Calculated properties

Crystal  Space group  System  Method  Remark  Result  measured
Cd5Te4Se  I-4  -  r2SCAN+rVV10  -  volume 33.3 Å³/atom  -
ScZrIn2  Cmmm  -  r2SCAN  -  plasma frequency 3.39 eV; rms Fermi velocity 4.39 ×10⁵ m/s; resistivity times mean free path 20.7 ×10⁻¹⁶ Ω m²; lowest plasma frequency 2.21 eV; highest plasma frequency 4.17 eV; resistivity times mean free path along best axis 13.5 ×10⁻¹⁶ Ω m²  -
NaGdSe2  R-3m  -1.6% biaxial strain in the (0001) plane  HSE06  -  lowest optical phonon at the zone centre (negative if imaginary) 108.2 cm⁻¹  -
omega-Zr  P6/mmm  -  r2SCAN  -  compliances at 0 K (S11 + S12) 4.53 1/TPa; compliances at 0 K (S13) -0.98 1/TPa; compliances at 0 K (S33) 5.23 1/TPa  -
tetragonal Ruddlesden-Popper Sr3Hf2O7  -  electrons  r2SCAN + spin-orbit coupling  -  highest power factor over relaxation time (with a coefficient of at least 100 microvolt per K, 900 K) 24 ×10¹⁰ W/(m K² s)  -
monoclinic Ba2MgSi2O7  -  -  r2SCAN  -  static permittivity 8.8  static permittivity 8 (polycrystal, microwave dielectric measurement)
FrK4Cl5  Immm  -  r2SCAN+rVV10  -  nearest neighbours (K–Cl) 3.07 Å; nearest neighbours (Fr–Cl) 3.26 Å  -
SeS  P1  (001) biaxial strain, ε = +2%  rMGGAC  doubtful  hole mass (harmonic mean over directions) 0.940 m_e  -
KAlTe2  C2/c  (1 1 -2)-oriented surface  r2SCAN+rVV10  about 0.6 eV more on a face of like energy; a learned potential puts a cut that couldn't be used 0.11 J/m² lower  surface semilocal ionisation energy 4.28 eV; surface semilocal electron affinity 1.79 eV  -
Y2NiGa  P4/mmm  -  r2SCAN  -  plasma frequency 3.41 eV; rms Fermi velocity 4.34 ×10⁵ m/s; resistivity times mean free path 19.3 ×10⁻¹⁶ Ω m²; lowest plasma frequency 2.38 eV; highest plasma frequency 3.83 eV; resistivity times mean free path along best axis 16.2 ×10⁻¹⁶ Ω m²  -
RhIrB  Fdd2  -  r2SCAN  -  nearest neighbours (Ir–B) 2.11 Å; nearest neighbours (Rh–B) 2.20 Å  -
Rb2TlNpO6  I4/mmm  -  r2SCAN  -  electrons per atom (filled shells, Np 6d) 1.8; band centre from the valence band top (filled shells, Np 6d) -3.13 eV; electrons per atom (filled shells, Np 5f) 3.6; band centre from the valence band top (filled shells, Np 5f) -2.09 eV; electrons per atom (filled shells, O 2p) 4.7; band centre from the valence band top (filled shells, O 2p) -1.93 eV  -
Ga3AlP4  I-42m  self-trapped hole  r2SCAN  no self-trapped carrier was found  trapping energy 0.00 eV  -
amorphous TiZrOx (Ti:Zr = 56:44)  -  -  r2SCAN  a learned potential made the glass  static dielectric constant 28.199  -
La2CuGe6  Amm2  -  r2SCAN  -  unscreened plasma energy of free electrons 3.67 eV; least unscreened plasma energy over polarisations 2.23 eV; lowest plasmon 14.71 eV; plasmonic quality −ε1/ε2 at 633 nm 0.26; sunlight absorbed by an opaque piece 38 %  -
YRhAu2  I4/mmm  -  r2SCAN  -  lattice constant a 4.010 Å; lattice constant c 9.040 Å; density 13.38 g/cm³; mean distance to the nearest neighbour 2.835 Å; shortest distance between two atoms 2.835 Å  -
ZrOTe  P4/nmm  -  the Bethe-Salpeter equation for an X-ray absorption spectrum (on r2SCAN's bands)  -  cross-section at the first peak of the O K edge by the Bethe-Salpeter equation 1.17 Mb  -
Ti3O5  C2/m  (2 0 -1)-oriented surface, O-terminated, with Ti2O2 beneath  r2SCAN+U  -  tensile surface stress averaged over directions 2.1 N/m  -
Pt5AuZn6  Cmmm  -  r2SCAN  -  interband ε2 (3 eV) 9.9; interband ε2 (5 eV) 6.9  -
Ag4Mg2F9  C2/c  -  r2SCAN  -  resistivity times mean free path along worst axis 590 ×10⁻¹⁶ Ω m²; spin polarisation of current -100 %  -
wulfenite (PbMoO4)  I41/a  at T = 300 K  r2SCAN  -  frequency below which heat is carried (50%) 47 cm-1; frequency below which heat is carried (90%) 326 cm-1  -
Al8C3N4  R-3m  -  HSE06 + spin-orbit coupling  -  undoped Seebeck coefficient (300 K) -4 μV/K; undoped Seebeck coefficient (600 K) -10 μV/K; undoped Seebeck coefficient (900 K) -16 μV/K  -
Mg0.8125Cd0.1875S/Mg0.875Hg0.125S heterostructure on ZnSe(001)  -  -  HSE06 + spin-orbit coupling  -  electron barrier from the first layer into the second -0.330 eV; hole barrier from the first layer into the second -0.143 eV; calculated first layer's gap 3.888 eV; calculated second layer's gap 3.415 eV  -
Ti2ReZn  P4/mmm  -  r2SCAN  -  states at the Fermi level 0.62 per eV per atom  -